Simulation summary

[DFT (r2SCAN)] Ba4Al3Si (Pmm2, orthorhombic): resistivity times mean free path along worst axis = 192 ×10⁻¹⁶ Ω m²
[r²SCAN+rVV10] La5Ge2Te2 (Cmce, orthorhombic): electrons per atom (filled shells, Ge 4p) = 2.9, band centre from the Fermi level (filled shells, Ge 4p) = -1.79 eV, electrons per atom (filled shells, Te 5s) = 1.6, band centre from the Fermi level (filled shells, Te 5s) = -12.03 eV, electrons per atom (filled shells, Te 5p) = 4.4, band centre from the Fermi level (filled shells, Te 5p) = -3.84 eV
[DFT (r2SCAN)] MnCrN2 (I-42d, tetragonal): magnetisation = 0.52 T, spin polarisation at Fermi level = 79 %
[r²SCAN+D3] Cu2O(SO4) (C2/m): lattice constant a = 9.297 Å, lattice constant b = 6.268 Å, lattice constant c = 7.581 Å, cell angle β = 122.01 degrees [experimental value: a = 9.355, b = 6.312, c = 7.628 Å (monoclinic dolerophanite, C2/m setting, x-ray diffraction, on the paper's own axes)]
[DFT (r2SCAN)] ordered BeSn0.5Ge0.5P2 (I-4, tetragonal): elastic constant (C11) = 145 GPa, elastic constant (C12) = 54.2 GPa, elastic constant (C13) = 53.4 GPa, elastic constant (C33) = 147 GPa, elastic constant (C44) = 74.4 GPa, elastic constant (C66) = 75.7 GPa
[DFT (r2SCAN)] CsAlTiO4 (Imm2): quadrupole coupling size (Ti) = 8.13 MHz, highest NQR line (Ti) = 1.60 MHz
[r²SCAN+rVV10 with HSE06 band edges] La2SiO5(100) covered by trigonal GeO2(10-11): valence offset (film less substrate) = -1.81 eV, conduction offset (film less substrate) = -2.62 eV
[hybrid DFT (HSE06)] Sr2Ge2Se5 (P21/c, monoclinic), point defect V_Se, site 4e at 0.1 0.09 0.94 (remark: further charges may be stable): transition level above valence band (+2/+1) = 0.38 eV, transition level below conduction band (+2/+1) = 1.76 eV, transition level above valence band (+1/0) = 0.53 eV, transition level below conduction band (+1/0) = 1.61 eV, transition level above valence band (0/-2) = 1.92 eV, transition level below conduction band (0/-2) = 0.23 eV